When a neutral Si-on-Ge antisite defect (site 2 of 2) in GeSi2N4 in No. 6 (vs. pure elements, 28 atoms/cell) is calculated with WC (remark: doubtful: it includes the strain energy of another functional's geometry), the defect formation enthalpy ΔHf is -2.4 eV. We ran DFT-r2SCAN on AlB2 in No. 191 and found that its ρλ figure of merit for c-axis transport is 6.741 10⁻¹⁶ Ω m². We ran DFT-r2SCAN on LiB2C2 in No. 60 and found that its E_f is -0.1 eV/atom. When ScAlN2 in P4/nmm (+2.4% biaxial strain in the (001) plane) is calculated with DFT-PBEsol, the isotropic shear modulus μ (Hill approximation) is 152.0 GPa, the aggregate Young's modulus Y (VRH) is 360.9 GPa, the C11 is 373.4 GPa, the C12 is 15.63 GPa and the C13 is 133.8 GPa. We ran DFT-r2SCAN on Chevrel-phase TlMo6S8 (remark: the magnetic order is undecided) and found that its maximum local moment m_max is 0.10 μB, its net magnetization is 0.05 T, its Fermi-level spin polarization magnitude is 20 % and its E(lowest non-FM order) − E(FM) is 0.0 meV per magnetic atom. We ran r²SCAN+rVV10 on SrS4O13 in No. 15 and found that its min. optical phonon freq. is 44 1/cm, its maximum zone-center phonon frequency with LO-TO splitting is 1436 1/cm, its total hyperbolic bandwidth is 464 1/cm and its frequency of the softest polar mode is 108 1/cm. We ran r²SCAN+D3(BJ) on a neutral Te-on-Ga antisite defect (site 4 of 4) in Ga4TeSeS2 in No. 156 (32-atom supercell) and found that its maximum local spin moment is 0.151 μB. We ran DFT-r2SCAN on La3Os2O10 in No. 12 and found that its density ρ is 8.04 g/cm^3, its formation energy with respect to competing phases is -32 meV/atom, its cohesion energy is 6.30 eV/atom and its density of states at the Fermi level is 0.24 per eV per atom. When K2CrTe2 in C2/m (double counting: following, kelvin: 600) is calculated with PBEsol+DMFT at 600 K, paramagnetic, the band gap of the paramagnetic state from DMFT is 0.0 eV, the largest long-time local moment (z component, paramagnetic DMFT) is 4.1 μB and the highest DMFT-calculated instantaneous local moment along the quantization axis is 4.20 μB. We ran DFT-r2SCAN on Na3PO4 in No. 215 and found that its volume per atom is 13 Å^3/atom. We ran DFT-r2SCAN on Cd4SnBi7 in No. 3 and found that its density ρ is 8.52 g/cm^3, its formation energy with respect to competing phases is 86 meV/atom, its cohesion energy is 1.87 eV/atom and its density of states at the Fermi level is 0.44 per eV per atom. When antifluorite Rb2Se in No. 225 (ε_biax = +1.5% in the (001) plane, all other strains zero) is calculated with DFT-r2SCAN, the E(ε) − E(0) is 2.031 meV/atom and the mean in-plane stress σ∥ (positive = tensile) is 0.506 GPa. When V3MoP4 in No. 187 is calculated with DFT-r2SCAN, the E_f is -0.8 eV/atom. When dolomite-type SrSn(BO3)2 in No. 148 is calculated with PBEsol, Reuss's bound at 300 K, the Reuss lower bound on the bulk modulus at T = 300 K from GGA-PBEsol is 103 GPa. When (NH4)2V2HCl5 in No. 6 is calculated with r²SCAN+rVV10, the volume per atom is 13 Å^3/atom. When AuZn4Ga4 in No. 139 is calculated with DFT-r2SCAN, the volume per atom is 16 Å^3/atom. When LaScSi in No. 139 is calculated with DFT-r2SCAN, the density ρ is 4.56 g/cm^3, the formation energy with respect to competing phases is -27 meV/atom, the cohesion energy is 4.91 eV/atom and the density of states at the Fermi level is 0.55 per eV per atom. When BN in F-43m is calculated with DFT-PBE, the longitudinal wave velocity of the polycrystalline aggregate is 15.98 km/s, the vt (polycrystal) is 10.51 km/s and the Debye temperature ΘD from the average sound velocity is 1890 K. Measurements on it find a longitudinal speed of sound of 16365 m/s (cubic, polycrystal, sintered single-phase compact), a transverse speed of sound of 10780 m/s (zincblende, orientational average, from measured elastic moduli) and a Debye temperature of 1860 K (calorimetric, T→0 limit from published cryogenic heat capacities). We ran r²SCAN+U+rVV10 on NaMn2O3(OH) in No. 7 and found that its maximum local moment m_max is 3.30 μB, its net magnetization is 0.00 T and its E(lowest non-FM order) − E(FM) is -46 meV per magnetic atom. We ran PBE+rVV10L on VCoSi in No. 216 and found that its volume per atom is 13 Å^3/atom. As measured, VCoSi (Pnma) has a volume of 12.23 Å³/atom (293 K, diffraction). When ScBeSiAs in No. 129 is calculated with PBEsol with the coupling to phonons, the electronic specific heat coefficient γ is 1.34 mJ/(mol K²). When Rb2PbBr6 in No. 225 is calculated with r²SCAN+rVV10, the E_f is -1.2 eV/atom. When Re3Os in No. 223 is calculated with DFT-PBEsol, the volume per atom is 15 Å^3/atom. When K2Te in Fm-3m (at 1.5 GPa) is calculated with PET-OMat-S (machine-learned potential), the volume per atom is 42 Å^3/atom. As measured, K2Te (Fm-3m) at ambient pressure has a volume of 46.50 Å³/atom (diffraction). When TaNbW2 in P4/mmm is calculated with DFT-PBEsol, the Debye temperature ΘD from the average sound velocity is 300.0 K. When Na4MgZn3As4 in No. 121 is calculated with PET-OMAD-S (machine-learned potential), the isotropic shear modulus μ (Hill approximation) is 21.72 GPa, the aggregate Young's modulus Y (VRH) is 54.48 GPa, the highest zone-center phonon frequency of the computed cell is 292.5 1/cm, the enthalpy of mixing ΔH_mix from the P4/nmm end members NaMgAs and NaZnAs is -0.960 meV/atom, the polycrystalline Poisson's ratio ν (Hill average) is 0.254 and the longitudinal wave velocity of the polycrystalline aggregate is 4.005 km/s. We ran vdW-DF-C09 on the (100) surface of CoNiSi2 in Pmn21 (7.9 Å film) and found that its electronic density of states near the Fermi level (within about 0.2 eV) is 0.481 states/eV per atom. We ran DFT-HSE06 on Li3YF6 in No. 31 and found that its theoretical E_gap is 9.2 eV. When Sb4TeSe2 in No. 160 is calculated with r²SCAN+D4, the magnetic moment per atom is 0.0 μB per atom. We ran DFT-r2SCAN on Na2Ra in No. 227 and found that its volume per atom is 50 Å^3/atom. When Zr2RuC in No. 194 is calculated with DFT-PBEsol (remark: without LO-TO splitting), the top zone-centre optical mode is 533 1/cm. When BaSrIn4P4 in No. 164 is calculated with DFT-PBE, the magnetic moment per atom is 0.0 μB per atom.